GFN1-xTB (tight binding) gives 3C-SiC (F-43m) a volume of 11.3 Å³ per atom. As measured, it has a volume of 10.35 Å³/atom (diffraction). DFT-r2SCAN predicts that Hf2 Pd3 Zn1 (P4mm) has a plasma frequency of 3.54 eV, a rms Fermi velocity of 4.63 ×10⁵ m/s, a resistivity times mean free path of 19.6 ×10⁻¹⁶ Ω m², a lowest plasma frequency of 2.61 eV, a highest plasma frequency of 3.92 eV and a resistivity times mean free path along best axis of 15.9 ×10⁻¹⁶ Ω m². r²SCAN+D3(BJ)-ATM predicts that In4GaP5 (I-4) (remark: doubtful: it includes the strain energy of another functional's geometry) has a formation energy of -0.39 eV per atom. r²SCAN+rVV10 gives Nb1 O2 (P2_1/c) a bulk modulus of 234 GPa. In the lab, Nb1 O2 (phase not stated) shows a bulk modulus of 236 GPa (298 K, adiabatic). TM predicts that hexagonal close-packed Ti (+0.5% uniaxial strain along [11-20]) has a volume of 17.2 Å³ per atom. In the lab, unstrained Ti (P63/mmc) shows a volume of 17.66 Å³/atom (diffraction). DFT-PBEsol predicts that C1 N4 Ta3 V2 (P3m1) has a lowest optical phonon at the zone centre (negative if imaginary) of 84.34 cm⁻¹, a resistivity from phonons at 300 K (in the basal plane) of 18.38 μΩ cm, an electron-phonon coupling constant λ of 0.231 and an electrons' mean free path at 300 K of 7.265 nm. r²SCAN, against HSE06's band edges predicts that the Cr(Ge) defect in Ge4 O9 Sr1 (P321) has a defect's donor level, below the conduction-band bottom of 3.00 eV, a defect's deepest level, from the nearer band edge of 2.21 eV and a defect's acceptor level, above the valence-band top of 3.87 eV. DFT-r2SCAN predicts that a random substitutional alloy of Zn0.75Mn0.25Se (F-43m) has a formation energy of -0.86 eV per atom.